- La2Se2S in P-3m1: DFT (r2SCAN) electron effective mass m* 0.59 m_0
- YOBr in R-3m, no. 166: DFT (r2SCAN) electron effective mass m* 1.24 m_0
- C in Fd-3m, -1% biaxial strain in the (001) plane: DFT (PBE) electron effective mass m* 0.41 m_0 [measured: unstrained C (diamond, Fd-3m): electron mass = 0.386 m_e (single crystal, conductivity, time-resolved cyclotron resonance)]
- ZnSiN2 in R3m, no. 160, -0.75% biaxial strain parallel to (0001): PBEsol+D3(BJ) electron effective mass m* 0.23 m_0
- Al3PSb2 in I-4m2, no. 119: DFT (LDA) electron effective mass m* 0.19 m_0
- MgBeSe2 in P3m1, no. 156: DFT (PBEsol) electron effective mass m* 0.21 m_0
- zinc-blende CdTe in F-43m, at 2 GPa: PW91 electron effective mass m* 0.07 m_0 [measured: CdTe (F-43m) at ambient pressure: electron mass = 0.11 m_e (density-of-states)]
- half-Heusler ScNiSb in F-43m, +1% biaxial strain in the (111) plane, other dimensions held: AM05 (remark: doubtful: the gap is so narrow that the bands may be inverted) electron effective mass m* 0.86 m_0
- CaHI in P4/nmm, no. 129: r²SCAN+rVV10, without spin-orbit coupling electron effective mass m* 0.53 m_0
- Na2AgAs in Cmcm, no. 63: DFT (r2SCAN) electron effective mass m* 0.29 m_0
- rock-salt AgCl in Fm-3m: DFT (PBEsol) electron effective mass m* 0.25 m_0 [measured: electron mass = 0.302 m_e]
- ordered Sn0.5Si0.5O2 in I4_1md, no. 109: DFT (PBEsol) electron effective mass m* 0.28 m_0